DFT results

r2SCAN predicts that Sc4GeS2 in I41/amd, tetragonal has a bulk modulus of 92 GPa.
PBE0 predicts that La3FeO6 in Cmc21, orthorhombic has a theoretical widest gap near the Fermi level of 5.039 eV, a theoretical gap between filled and empty levels of 5.039 eV and a largest spin moment on one atom of 3.740 μB.
r2SCAN + spin-orbit coupling gives Cu2HgSiTe2S2 in C2, monoclinic (remark: The undoped crystal's own electrons and holes change the coefficient by 10 μV/K or more up to 10¹⁸ per cm³ at 600 K and up to 10¹⁹ at 900 K, and the second set's often at heavier doping and lower temperature too. Those values, of which some even have their sign reversed, hang on the gap, and on giving electrons and holes the same relaxation time. r2SCAN usually makes a gap too narrow. HSE06 gives these bands a gap of 0.96 eV) a undoped conductivity over relaxation time (third, 300 K) of 0.00056 ×10¹⁸ per Ω m s, a undoped conductivity over relaxation time (third, 600 K) of 0.058 ×10¹⁸ per Ω m s and a undoped conductivity over relaxation time (third, 900 K) of 0.39 ×10¹⁸ per Ω m s.
HSE06 predicts that Sr on Hf's site next to Ti on Hf's site in HfO2 in Pca21 has a metastable transition level above valence band (-1/-2) of 1.10 eV and a metastable transition level below conduction band (-1/-2) of 4.99 eV.
HSE06 + spin-orbit coupling gives electrons in AgGaGeSe4 in I-4 a Seebeck coefficient at 900 K (doping 1e+18 per cm³) of -534 μV/K, a Seebeck coefficient at 900 K (doping 1e+19 per cm³) of -344 μV/K, a Seebeck coefficient at 900 K (doping 1e+20 per cm³) of -200 μV/K and a Seebeck coefficient at 900 K (doping 1e+21 per cm³) of -112 μV/K.
r2SCAN+rVV10 gives Cs5OBrCl2 in Immm, orthorhombic an electrons per atom (filled shells, Cs 5p) of 6.0, a band centre from the valence band top (filled shells, Cs 5p) of -9.73 eV, an electrons per atom (filled shells, O 2p) of 5.5, a band centre from the valence band top (filled shells, O 2p) of -0.97 eV, an electrons per atom (filled shells, Br 4p) of 5.8 and a band centre from the valence band top (filled shells, Br 4p) of -4.05 eV.
r2SCAN gives Fe2Co2Pd3 in R3m, rhombohedral (+0.8% biaxial strain in the (0001) plane) a volume of 13.4 Å³/atom.
r2SCAN gives Pt7Sb in Fm-3m, cubic a superconducting temperature at other mu star (0.10) of 2.4 K and a superconducting temperature at other mu star (0.16) of 1.2 K.
r2SCAN+rVV10 predicts that RbNpBr6 in C2/m, monoclinic has an electron effective mass of 3.50 m_e.
r2SCAN+rVV10 gives C10H14N3NaO5S in P-1, triclinic an exfoliation energy without relaxing the layer of 30.1 meV/Å², a layer spacing in the crystal of 5.34 Å and a shortest contact between layers of 1.81 Å.
r2SCAN predicts that ordered K0.5Na0.5O3 in P-1, triclinic has an elastic constant (C45) of 4.1 GPa, an elastic constant (C46) of 1.0 GPa and an elastic constant (C56) of 1.1 GPa.
r2SCAN predicts that Sc2Hf3TiN6 in C2/m, monoclinic has a states at the Fermi level of 0.27 per eV per atom.
r2SCAN gives AlTiVO6 in P42nm, tetragonal a hole mass (in the ab plane) of 1.8 m_e and a hole mass (along c) of 3.1 m_e.
r2SCAN gives Sn5F12 in P21/c an electron mass (along b) of 1.0 m_e, an electron mass (along c) of 1.2 m_e and an electron mass (normal to the bc plane) of 12 m_e.
PBEsol predicts that B2 nickel monoaluminide in Pm-3m, cubic has a volume of 11.7 Å³/atom. Measurements on it find a volume of 11.96 Å³/atom (diffraction).
r2SCAN+rVV10 predicts that BAsO3 in P-1 has an electron density of states mass of 2.7 m_e, an effective density of conduction states at 300 K of 1.1e+20 per cm³, a distance to the next conduction band of 0.55 eV, a hole mass of 2.1 m_e, a hole density of states mass of 5.0 m_e and an effective density of valence states at 300 K of 2.8e+20 per cm³.